Simulation summary

Be2Ge2AsP3 in C2, electrons | HSE06 with spin–orbit coupling | maximum PF/τ at room temperature with a Seebeck coefficient of at least 100 μV/K in magnitude: 5.6 ×10¹⁰ W/(m K² s) | maximum PF/τ at 600 K with a Seebeck coefficient of at least 100 μV/K in magnitude: 25 ×10¹⁰ W/(m K² s)
AgZrO5P in C2/c | r2SCAN meta-GGA | K/μ: 2.91 | longitudinal sound velocity vL: 5.35 km/s | shear wave velocity: 2.59 km/s | mean sound speed: 2.92 km/s | Debye temperature (ΘD): 366 K | κph,min: 1.0 W/mK
Ti6O2N in Pnnm | r2SCAN meta-GGA | Ti 3d electron count per atom (filled states): 2.8 | titanium 3d band centre (filled states only, Fermi level at zero): -1.74 eV | O 2p electron count per atom (filled states): 4.9 | oxygen 2p band centre (filled states only, Fermi level at zero): -7.31 eV | N 2p electron count per atom (filled states): 4.2 | nitrogen 2p band centre (filled states only, Fermi level at zero): -5.21 eV
RuY3La in Cm | r2SCAN meta-GGA | compression modulus: 41 GPa
Mg2Co6C in Fm-3m | r2SCAN meta-GGA | optical absorption per unit volume of a small spherical particle in water between 400 and 700 nm: 17 μm²/μm³ | optical absorption per unit volume of a small spherical particle in water between 700 and 1350 nm: 5.4 μm²/μm³
Zr3Sr4O10 in I4/mmm, holes | r2SCAN with spin–orbit coupling | Seebeck coefficient S at room temperature and doping concentration 1e+18 cm⁻³: 642 μV K⁻¹ | Seebeck coefficient S at room temperature and doping concentration 1e+19 cm⁻³: 445 μV K⁻¹ | Seebeck coefficient S at room temperature and doping concentration 1e+20 cm⁻³: 261 μV K⁻¹ | Seebeck coefficient S at room temperature and doping concentration 1e+21 cm⁻³: 131 μV K⁻¹
GeSbTe3 in R-3 | HSE06+D3 | highest Γ-point phonon frequency without LO–TO splitting (HSE06): 303 1/cm | strongest IR line intensity normalized to the sum of all IR intensities, calculated with HSE06: 52 % | HSE06 integrated intensity of the strongest infrared band: 972 km/mol per formula unit | summed intensity of all IR-active modes per unit volume with the HSE06 hybrid functional: 12.43 km/mol per Å³ | ν (strongest IR line, HSE06): 87 1/cm
C6H15NO4 in C2 | r2SCAN+rVV10 | hole effective mass along a: 22 m_0 | b-axis hole effective mass: 23 m_0
tetragonal yttrium digermanate, absolute temperature 600 K | r2SCAN meta-GGA | third- to second-order force ratio F3/F2 in percent at classical thermal displacements: 21 | Γ_4ph as a percentage of Γ_total for heat-carrying phonons: 15 | wave-like tunneling share of κL in percent: 32
RhGeO4 in I41md | r2SCAN meta-GGA | Rh 4d electron count per atom (filled states): 6.9 | rhodium 4d band centre (filled states only, Fermi level at zero): -3.32 eV | Ge 4s electron count per atom (filled states): 0.6 | germanium 4s band centre (filled states only, Fermi level at zero): -8.64 eV | Ge 4p electron count per atom (filled states): 0.9 | germanium 4p band centre (filled states only, Fermi level at zero): -5.94 eV
Ru3W in P63/mmc, (0001)-oriented surface, terminated by Ru3W over Ru3W | r2SCAN meta-GGA | surface formation energy: 2.58 J/m²
Cd3Ir2 in P-3m1 | BEEF-vdW | density of states within about 0.2 eV of the Fermi energy: 0.745 states/eV per atom | shear modulus (VRH average): 20.11 GPa | E_Hill: 56.66 GPa | single-crystal elastic constant C11: 137.2 GPa | single-crystal elastic constant C12: 111.3 GPa | single-crystal elastic constant C13: 51.72 GPa
Pb5P3O12F in P63/m | r2SCAN meta-GGA | NN P–O separation: 1.54 angstrom | NN Pb–F separation: 2.46 angstrom | NN Pb–O separation: 2.47 angstrom
Nb2ZrHfGe2 in I4mm | MACE-MPA-0 (machine-learned potential) | average volume per atom: 18.6 Å^3/atom
BaSeS2 in C2/c | r2SCAN+rVV10 | effective mass mn* for electrons 17° away from [10−1]: 0.23 m_0 | electron effective mass me* along the b direction: 0.60 m_0 | effective mass mn* for electrons 13° away from [101]: 1.1 m_0
ordered PbSe0.5Te0.5 in P4/nmm, (101)-oriented surface, film thickness 8.4 Å | HSE12 | calculated minimum direct band gap: 1.338 eV; vs measured: bulk PbSe0.5Te0.5 (alloy, Fm-3m): band gap = 0.3 eV (300 K, optical gap)